Simulation summary

hexagonal Y₃RhIn₂Al₃ intermetallic in P6̄2m | SCAN | volume: 21.5 Å³ per atom
IrCo2NiSi4 in Pmmm | PET-OMat-S (machine-learned potential) | volume: 11.7 Å³ per atom
hexagonal molybdenum sulfide MoS₂ in P6̄m2 | r2SCAN+rVV10 | volume: 18.6 Å³ per atom; vs experimental value: MoS2 (R3m): volume 17.68 Å³/atom (diffraction)
spinel Ga₂MgO₄ | DFT-PBEsol | volume: 10.5 Å³ per atom
rhombohedral ScIr₂Ga₄ intermetallic in R3̄m | DFT-r2SCAN | volume: 16.0 Å³ per atom
triclinic Ni₃Co₂SbP₆O₂₄ in P1 | r2SCAN+U | volume: 12.0 Å³ per atom
V5ReRu4 in P4/mmm | DFT-PBEsol | volume: 13.2 Å³ per atom
orthorhombic Cs₂GeP₂ in Ibam, biaxial ε∥ = -2.4%, (100) plane | DFT-r2SCAN | volume: 33.7 Å³ per atom
triclinic Na₄Sb₂O₅ in P1 | DFT-r2SCAN | volume: 15.9 Å³ per atom
LaFeGa3 in Pm-3m | DFT-r2SCAN | volume: 19.7 Å³ per atom
La5S6 in C2/m | r2SCAN+rVV10 | volume: 27.4 Å³ per atom
HfTi2Se6 in C2/m, -1.6% biaxial strain in the (001) plane | DFT-PBEsol | volume: 22.6 Å³ per atom
rhombohedral Zr₃ON in R3̄ | r2SCAN+SOC | volume: 14.4 Å³ per atom
cubic barium nickel uranium oxide Ba₂NiUO₆ in Fm3̄m | r2SCAN+U | volume: 14.6 Å³ per atom
orthorhombic TaVCr intermetallic in Imma | DFT-r2SCAN | volume: 14.3 Å³ per atom
zinc-blende Si₀.₅Ge₀.₅, biaxial ε∥ = +3.6%, (111) plane | DFT-PBEsol | volume: 22.5 Å³ per atom
monoclinic cadmium niobium oxide Cd₂Nb₂O₇ in C2/m | MACE-MPA-0 (machine-learned potential) | volume: 16.3 Å³ per atom; vs experimental value: Cd2Nb2O7 (Fd-3m): volume 12.67 Å³/atom (diffraction)
monoclinic tantalum tungsten oxide Ta₂W₂O₁₁ in C2 | r2SCAN+rVV10 | volume: 14.6 Å³ per atom
cubic barium tantalum manganese oxide Ba₂TaMnO₆ in Fm3̄m | PET-OMat-S (machine-learned potential) (remark: not the ground state) | volume: 13.9 Å³ per atom
tetragonal CuRbCs₄O₂S in P4/mmm | DFT-r2SCAN | volume: 34.4 Å³ per atom
tetragonal Pt₂LaGe₂ | DFT-r2SCAN | volume: 19.5 Å³ per atom
orthorhombic barium zinc gallium silicide BaZnGa₂Si in Imm2 | DFT-r2SCAN | volume: 21.4 Å³ per atom
rhombohedral Sc₄PdPt₃ intermetallic in R3̄m | DFT-r2SCAN | volume: 17.8 Å³ per atom
Ni in Fm-3m | EAM (force field) | volume: 10.9 Å³ per atom; vs experimental value: volume 10.94 Å³/atom (diffraction)
tetragonal Ti₂LaSi₂C in P4/mmm | DFT-r2SCAN | volume: 17.0 Å³ per atom
hexagonal Mn₂Sn intermetallic in P6̄2m, FM | DFT-PBEsol | volume: 15.8 Å³ per atom; vs experimental value: Mn2Sn (P63/mmc): volume 15.23 Å³/atom (diffraction)
tetragonal francium zinc fluoride Fr₂ZnF₅ in P4/mmm, uniaxial strain ∥ [110]: -1% | r2SCAN+SOC | volume: 22.5 Å³ per atom
monoclinic ordered W₀.₅Mo₀.₅S₀.₅Se₁.₅ in Pm, uniaxial strain ∥ [010]: +0.8% | MACE-MPA-0+D3(BJ) (machine-learned potential) | volume: 20.1 Å³ per atom
Ti4Al3 in P6/mmm | HISS | volume: 15.9 Å³ per atom
tetragonal VIr₅Al₄ intermetallic in P4/mmm | DFT-r2SCAN | volume: 13.5 Å³ per atom
MnFeAuC in P2/m | DFT-r2SCAN | volume: 11.8 Å³ per atom
tetragonal EuBa₂O₃Br in P4/nmm | DFT-r2SCAN | volume: 21.9 Å³ per atom